Simulation summary

Rb2NbPdS4 (space group Fddd); HSE; calculated least direct gap 1.24 eV
Li6La3Bi3Te4O24 (space group I4132); HSE; calculated least direct gap 4.72 eV
Ba2LaCo2TaO8 (space group P2/m, monoclinic); HSE; calculated least direct gap 1.98 eV; calculated band gap with spin-orbit coupling 1.54 eV
PbBiO2Br (space group Cmcm); HSE; calculated least direct gap 3.15 eV; calculated band gap with spin-orbit coupling 2.68 eV; calculated least direct gap with spin-orbit coupling 2.98 eV; vs experimental value: PbBiO2Br (I4/mmm): band gap 2.47 eV; PbBiO2Br (alloy, I4/mmm): band gap 2.3 eV (absorption edge in diffuse reflectance at ambient pressure)
NaRhO2 (space group P63/mmc, hexagonal); HSE; calculated least direct gap 3.21 eV; calculated band gap with spin-orbit coupling 3.08 eV; vs experimental value: NaRhO2 (R-3m): band gap 1.8 eV (298 K, UV-vis diffuse reflectance)
lithium barium phosphate (space group P63, hexagonal); HSE; calculated least direct gap 6.63 eV; calculated band gap with spin-orbit coupling 6.47 eV
Cu2ZnTeO6 (space group C2/c); r²SCAN; calculated least direct gap 1.50 eV; calculated band gap with spin-orbit coupling 1.45 eV
K3B6O10Br (space group R3m, rhombohedral); HSE; calculated least direct gap 6.65 eV; calculated band gap with spin-orbit coupling 6.52 eV; calculated least direct gap with spin-orbit coupling 6.52 eV